Simulation summary

* KNaGdTaO₅ (space group #129), (100)-oriented surface, 11.3 Å slab: DFT (PBEsol) surface ionization energy 3.74 eV
* Cs₃RbPd₂H₄ (space group #38): HSE06 hybrid DFT elastic Debye temperature 122.6 K
* Mg₂V₂O₇ (space group #12): r2SCAN meta-GGA formation energy -2.77 eV per atom; vs measured: Mg2V2O7 (triclinic, P-1): formation enthalpy = -2835.9 kJ/mol (298 K)
* CsCN₅ (space group #14), (011)-oriented surface, top layer N, then CsN, from the bulk band edges: r2SCAN meta-GGA surface electron affinity 3.57 eV
* In2MoO6 (space group P42/mnm), at 300 K: r2SCAN meta-GGA lattice thermal conductivity 7.9 W/(m K), isotopically pure lattice thermal conductivity 8.0 W/(m K), lattice thermal conductivity in 100 nm grains 5.7 W/(m K), lattice thermal diffusivity 3.0 mm²/s, isochoric heat capacity 2.61 MJ/(m³ K), heat capacity weighted anharmonic linewidth percent of frequency 3.4
* Cu₂HfTe₂Se (space group #12), self-trapped hole polaron: r2SCAN meta-GGA (remark: no self-trapped carrier was found) trapping energy 0.00 eV
* defect chalcopyrite CdGa2Se4 (space group I-4): r²SCAN+SOC valence split off energy 0.39 eV, valence spin splitting 0.00 meV, conduction spin splitting 0.00 meV
* cubic ZrAl₃: r2SCAN meta-GGA volume 17.1 Å³ per atom; vs measured: ZrAl3 (I4/mmm): volume = 17.26 Å³/atom (diffraction)
* Na₃Dy₂BiTe₆ (space group #12): r²SCAN+rVV10 (remark: 4f levels left out) computed least direct gap 2.33 eV
* CoRh₅Al₄ (space group #123): r2SCAN meta-GGA volume 13.1 Å³ per atom
* GaSiS (space group #166), (0001)-oriented surface: r2SCAN meta-GGA surface ionization energy 5.62 eV
* Ba₇In₂P₂ (space group #65): r2SCAN meta-GGA field gradient Vzz (In) 5.69 ×10²¹ V/m², field gradient's asymmetry (In) 0.62, quadrupole coupling size (In) 106 MHz, highest NQR line (In) 17.1 MHz, field gradient Vzz (P) 1.75 ×10²¹ V/m², field gradient's asymmetry (P) 0.78